Calculated properties

formula	space group	case	functional	remark	result	experimental value
Rh$_3$FeTi$_8$	P4/mmm, tetragonal	-	r2SCAN	-	shear modulus 79.2 GPa; Young's modulus 200 GPa; Poisson ratio 0.26; density 6.91 g/cm³; hydrostatic bulk modulus 141 GPa	-
Ba2ZnReO6	Fm-3m	-	r2SCAN	-	effective density of valence states at 300 K 7.1e+20 per cm³; distance to the next valence band of its spin 2.40 eV; distance to the valence top of the other spin 2.42 eV	-
Ca$_3$BrCl$_5$	Cmmm, orthorhombic	-	r2SCAN+rVV10	-	energy above hull 16 meV/atom; cohesive energy 4.34 eV/atom; density 2.42 g/cm³	-
RuLiTeO$_6$	P$\bar{3}$1c, trigonal	face: (0 0 1)	r2SCAN	-	mean surface energy of the equilibrium shape 0.46 J/m²; share of the equilibrium shape on its main form of face 50 %; flatness of the equilibrium shape 3.18; elongation of the equilibrium shape 1; sphericity of the equilibrium shape 0.76; formation energy of a 5 nm particle -1.196 eV per atom	-
Ga$_2$ZnSe$_3$S	P1, triclinic	-	r2SCAN	-	electron density of states mass 0.19 m_e; effective density of conduction states at 300 K 2.1e+18 per cm³; distance to the next conduction band 1.01 eV; hole mass 0.80 m_e; hole density of states mass 2.3 m_e; effective density of valence states at 300 K 8.5e+19 per cm³	-
Bi$_3$AgLi$_2$Se$_6$	C2/m, monoclinic	-	HSE06	-	theoretical least direct gap 1.46 eV; theoretical band gap with spin-orbit coupling 0.54 eV; theoretical least direct gap with spin-orbit coupling 0.88 eV	-
WZn$_3$N$_4$	I$\bar{4}$2m, tetragonal	-	HSE06	-	theoretical smallest direct gap 3.507 eV	-
Cd$_2$B$_2$O$_5$	P$\bar{1}$, triclinic	-	r2SCAN	-	density 5.14 g/cm³; energy above competing phases -3 meV/atom; cohesive energy 5.25 eV/atom	-
CrAgLi$_2$Cl$_6$	R3, rhombohedral	-	r2SCAN+U shifted to the HSE06 gap	-	refractive index at 589 nm (across c) 2.00; refractive index at 589 nm (along c) 2.02	-
WZ InAs	-	-	Boltzmann equation in r2SCAN+rVV10	-	share of the lattice thermal conductivity that is tunnelling between modes at 300 K by the Boltzmann equation in r2SCAN 0.21 %; ratio of the best direction's lattice thermal conductivity to the worst's at 300 K by the Boltzmann equation in r2SCAN 1.04; lattice thermal conductivity in its worst direction at 300 K by the Boltzmann equation in r2SCAN 24.11 W/(m K); mean width of the phonons, as a share of their frequency, at 300 K by the Boltzmann equation in r2SCAN 1.04 %; mean lattice thermal conductivity in r2SCAN with dispersion forces at 300 K 24.4 W/(m K)	InAs (P63mc): thermal conductivity 14 W/(m K) (nanostructure, 70 nm, along c, 295 K, 3-omega on suspended single nanowires)
CdP6N12H4	Cmce	-	r2SCAN	-	electron mass (along b) 0.65 m_e; electron mass (along a) 0.85 m_e; electron mass (along c) 4.7 m_e	-
(01$\bar{1}$1)-oriented Sn$_3$MgCa$_2$Te$_6$ surface	P$\bar{3}$m1, trigonal	-	r2SCAN+rVV10	-	surface energy 0.47 J/m2	-
AuNa$_3$S$_2$	R$\bar{3}$c, rhombohedral	calculated at 300 K	r2SCAN	-	frequency below which heat is carried (50%) 34 cm-1; frequency below which heat is carried (90%) 116 cm-1	-
CuHf$_2$LaP$_4$	Cmcm, orthorhombic	-	r2SCAN	-	elastic constant (C11) 219 GPa; elastic constant (C12) 78.1 GPa; elastic constant (C13) 56.5 GPa; elastic constant (C22) 176 GPa; elastic constant (C23) 78.6 GPa; elastic constant (C33) 175 GPa	-
SrAu9Sn2	R-3m	-	r2SCAN	-	interband ε2 (3 eV) 11; interband ε2 (5 eV) 5.1	-
GaAs	-	tellurium-on-arsenic substitution adjacent to an oxygen-on-arsenic substitution	r2SCAN	-	lowest energy found relative to the nearest pair (charge +2, 5.67 Å apart) -0.01 eV	-
Cd2Ga3CrO8	R-3m	-	r2SCAN + SOC	-	magnetic anisotropy constant -0.10 MJ/m³; magnetic anisotropy energy -0.10 meV per magnetic atom	-
InSn2Bi	I-42d	-	r2SCAN+rVV10	-	states at the Fermi level 0.11 per eV per atom	-
AlIn$_7$P$_8$	F$\bar{4}$3m, cubic	aluminum vacancy	r2SCAN+rVV10 with HSE06 band edges	further charges may be stable	zero phonon line (electron capture at charge -2) 0.95 eV; relaxation energy (electron capture at charge -2) 0.15 eV; mean phonon energy (electron capture at charge -2) 23 meV; emission peak if radiative (electron capture at charge -2) 0.80 eV	-
RhMn$_2$O$_6$	P$\bar{3}$1m, trigonal	-	r2SCAN+U+rVV10	-	theoretical least direct gap 0.16 eV	-
Pr5Fe2B6	R-3m	-	r2SCAN+DMFT at 600 K with a fixed double counting	4f levels left out	magnetic ions' share of the states at the poorer edge of the gap by DMFT, taken as 0 if there is no gap or a wide band sets it 0.00 %	-
MgGa4Al	C2/m	-	r2SCAN	-	resistivity times mean free path along worst axis 9.52 ×10⁻¹⁶ Ω m²	-
La5AgGa4	P4/mmm	-	r2SCAN	-	resistivity times mean free path along worst axis 57.5 ×10⁻¹⁶ Ω m²	-
La2Cu2SnGe	P-6m2	-	r2SCAN	-	colour CIELAB (L*) 71; colour CIELAB (a*) 3; colour CIELAB (b*) 3; colour CIELAB (C*) 4	-
CaAuGa6	P4/mmm	(100) surface, ending in 4 Ga over CaAuGa2	r2SCAN	-	work function 4.59 eV	-
Ti$_3$MnO$_8$	P6$_3$mc, hexagonal	-	r2SCAN+U	-	other spins edge below the valence band top 0.14 eV; other spins edge above the conduction band bottom 0.41 eV	-
Sb$_2$Se$_3$	R$\bar{3}$c, rhombohedral	-	r2SCAN+rVV10	-	hydrostatic bulk modulus 23.1 GPa	Sb2Se3 (Pnma): bulk modulus 30 GPa (powder, pressure-volume equation of state)
Au$_2$Pd$_2$Sc$_3$	C2/m, monoclinic	-	r2SCAN	-	interband ε2 (0.5 eV) 74; interband ε2 (0.75 eV) 49; interband ε2 (1 eV) 40; interband ε2 (1.25 eV) 20; interband ε2 (1.5 eV) 16; interband ε2 (2 eV) 12	-
Al$_2$CuV	P4/mmm, tetragonal	-	PET-MAD-S 1.6 (machine-learned potential)	-	bulk modulus 135 GPa	-
Sn$_2$Ni$_7$GeAs$_2$	I4/mmm, tetragonal	-	r2SCAN	-	states at the Fermi level per eV per atom of its element (As 4p) 0.25	-
TaTi$_3$CN	Amm2, orthorhombic	-	MACE-MPA-0 (machine-learned potential)	-	shear modulus (Hill average) 108.6 GPa; Young's modulus (Hill average) 280.2 GPa; Poisson's ratio (Hill average) 0.290; longitudinal speed of sound in a polycrystal 7.015 km/s; transverse speed of sound in a polycrystal 3.816 km/s; elastic Debye temperature 538.9 K	-
C$_8$H$_9$NO$_5$S	P$\bar{1}$, triclinic	-	r2SCAN+rVV10 shifted to the HSE06 gap	-	refractive index at 589 nm (at 18° from a) 1.55; refractive index at 589 nm (at 33° from c) 1.91; refractive index at 589 nm (nearly perpendicular to the ac plane) 2.03	-